Calculated properties

At the r²SCAN level, La₃Ge₄ in Immm, orthorhombic shows a volume of 26 Å³/atom.

At the r²SCAN level, Sc₅GaN₆ in C2/m, monoclinic (+3% (001) biaxial strain) shows a volume of 12 Å³/atom.

At the PET-MAD-S 1.6 (machine-learned potential) level, SrAg₂GeS₃Se in P1, triclinic shows a volume of 23 Å³/atom.

At the PBEsol level, UCu₂Ge₂ in I4/mmm, tetragonal shows a volume of 16 Å³/atom.

At the r²SCAN level, HfTiCAs in P-3m1 shows a volume of 15 Å³/atom.

According to r²SCAN, In₃AsS₂ in Immm, orthorhombic has a volume of 22 Å³/atom.

Experiment gives KMnF3 (Pm-3m) a volume of 14.68 Å³/atom (240 K, diffraction). According to r2SCAN+U, KMnF3 in Pnma has a volume of 15 Å³/atom.

According to r²SCAN, Ag₂CuF₈ in P2₁/c, monoclinic has a volume of 13 Å³/atom.

According to PBEsol, RbKSc₂S₄ in P6̄m2, hexagonal has a volume of 23 Å³/atom.

According to r²SCAN, Al35VN36 in P3m1 has a volume of 10 Å³/atom.

According to r²SCAN, Al₃B₃P₄As₂ in P3m1, trigonal has a volume of 17 Å³/atom.

At the PBEsol level, Cd₃ZnTe₄ in Amm2, orthorhombic (ε_[100] = +3%, uniaxial) shows a volume of 33 Å³/atom.

Experimentally, Ca3Al2Si3O12 (Ia-3d) has a volume of 9.77 Å³/atom (100 K, diffraction). According to HSE06, grossular (Ca₃Al₂Si₃O₁₂) has a volume of 10 Å³/atom.

Experimentally, unstrained GaN (P63mc) has a volume of 11.52 Å³/atom (diffraction). At the GFN1-xTB (tight binding) level, rock-salt GaN in Fm-3m (-1% uniaxial strain along [001]) shows a volume of 11 Å³/atom.

At the vdW-DF-cx level, V₅Cu in Cmmm, orthorhombic shows a volume of 13 Å³/atom.

When HgS (F-43m) is measured, the volume is 25.05 Å³/atom (diffraction). At the r2SCAN+rVV10 level, HgS in I-43m shows a volume of 32 Å³/atom.